Compound	Symmetry	Case	experimental value	Theory	Result
NaSrP	No. 189	-	-	PBEsol	lowest optical phonon at the zone centre (negative if imaginary) 89.96 cm⁻¹; mean linear thermal expansion coefficient at 300 K 18.42 10⁻⁶/K; thermal expansion coefficient across the c axis at 300 K 18.54 10⁻⁶/K; thermal expansion coefficient along the c axis at 300 K 18.17 10⁻⁶/K; mean Grüneisen parameter at 300 K 1.412; heat capacity at constant pressure at 300 K 72.63 J/(mol K)
HgCdSTe	No. 160	-	-	PBEsol	lowest optical phonon at the zone centre (negative if imaginary) 24.58 cm⁻¹; mean linear thermal expansion coefficient at 300 K 6.710 10⁻⁶/K; mean Grüneisen parameter at 300 K 0.714; heat capacity at constant pressure at 300 K 96.36 J/(mol K); entropy at 298.15 K 182.96 J/(mol K)
Pb2CdSe3	No. 164	-	-	PET-OMAD-S (machine-learned potential)	lowest optical phonon at the zone centre (negative if imaginary) 47.22 cm⁻¹; mean linear thermal expansion coefficient at 300 K 20.52 10⁻⁶/K; thermal expansion coefficient across the c axis at 300 K 3.569 10⁻⁶/K; thermal expansion coefficient along the c axis at 300 K 54.41 10⁻⁶/K; mean Grüneisen parameter at 300 K 2.139; heat capacity at constant pressure at 300 K 153.06 J/(mol K)
HfRhPdCu	No. 47	-	-	PBEsol	lowest optical phonon at the zone centre (negative if imaginary) 124.3 cm⁻¹; mean linear thermal expansion coefficient at 300 K 9.207 10⁻⁶/K; mean Grüneisen parameter at 300 K 2.052; heat capacity at constant pressure at 300 K 97.16 J/(mol K); entropy at 298.15 K 137.04 J/(mol K)
WV2Si6	C222	-	-	PBEsol	lowest optical phonon at the zone centre (negative if imaginary) 156.8 cm⁻¹; mean linear thermal expansion coefficient at 300 K 7.155 10⁻⁶/K; mean Grüneisen parameter at 300 K 1.576; heat capacity at constant pressure at 300 K 192.87 J/(mol K); entropy at 298.15 K 178.11 J/(mol K)
SiGe	No. 24	-	-	PET-OMAD-S (machine-learned potential)	lowest optical phonon at the zone centre (negative if imaginary) 92.18 cm⁻¹; mean linear thermal expansion coefficient at 300 K 3.407 10⁻⁶/K; mean Grüneisen parameter at 300 K 0.461; heat capacity at constant pressure at 300 K 43.32 J/(mol K); entropy at 298.15 K 52.84 J/(mol K)
V3SnN	No. 221	-	-	r2SCAN	lowest optical phonon at the zone centre (negative if imaginary) 157.7 cm⁻¹; mean linear thermal expansion coefficient at 300 K 10.33 10⁻⁶/K; mean Grüneisen parameter at 300 K 2.278; heat capacity at constant pressure at 300 K 114.80 J/(mol K); entropy at 298.15 K 143.90 J/(mol K)
CaAg2La	Fm-3m	-	-	PBEsol	lowest optical phonon at the zone centre (negative if imaginary) 59.24 cm⁻¹; mean linear thermal expansion coefficient at 300 K 15.48 10⁻⁶/K; mean Grüneisen parameter at 300 K 1.502; heat capacity at constant pressure at 300 K 101.88 J/(mol K); entropy at 298.15 K 192.56 J/(mol K)
arsenopyrite iron arsenic sulfide (FeAsS)	-	at 4.5 GPa	FeAsS (P21/c) at ambient pressure: linear thermal expansion coefficient = 10.3 10⁻⁶/K (300 to 673 K, in situ synchrotron X-ray diffraction), heat capacity = 68.43 J/(mol K) (298.15 K, calorimetry from 5 K to above 600 K); FeAsS (arsenopyrite, P21/c) at ambient pressure: standard entropy = 68.5 J/(mol K) (298 K)	PET-OMAD-S (machine-learned potential)	lowest optical phonon at the zone centre (negative if imaginary) 141.9 cm⁻¹; mean linear thermal expansion coefficient at 300 K 7.356 10⁻⁶/K; mean Grüneisen parameter at 300 K 1.444; heat capacity at constant pressure at 300 K 63.63 J/(mol K); entropy at 298.15 K 60.75 J/(mol K)
MgYPd2	No. 225	-	-	PET-OMAD-S (machine-learned potential)	lowest optical phonon at the zone centre (negative if imaginary) 85.20 cm⁻¹; mean linear thermal expansion coefficient at 300 K 15.47 10⁻⁶/K; mean Grüneisen parameter at 300 K 2.021; heat capacity at constant pressure at 300 K 98.40 J/(mol K); entropy at 298.15 K 159.80 J/(mol K)
marcasite iron ditelluride (FeTe2)	-	at 3 GPa	FeTe2 (Pnnm) at ambient pressure: standard entropy = 100.3 J/(mol K) (298 K); FeTe2 (ε, Pnnm) at ambient pressure: heat capacity = 17.621 cal/(mol K) (298 K)	r2SCAN	lowest optical phonon at the zone centre (negative if imaginary) 118.6 cm⁻¹; mean linear thermal expansion coefficient at 300 K 8.218 10⁻⁶/K; mean Grüneisen parameter at 300 K 1.474; heat capacity at constant pressure at 300 K 70.47 J/(mol K); entropy at 298.15 K 91.41 J/(mol K)
GaAl2PAs2	P3m1	-	-	PBEsol	lowest optical phonon at the zone centre (negative if imaginary) 61.34 cm⁻¹; mean linear thermal expansion coefficient at 300 K 4.034 10⁻⁶/K; thermal expansion coefficient across the c axis at 300 K 3.930 10⁻⁶/K; thermal expansion coefficient along the c axis at 300 K 4.240 10⁻⁶/K; mean Grüneisen parameter at 300 K 0.553; heat capacity at constant pressure at 300 K 132.42 J/(mol K)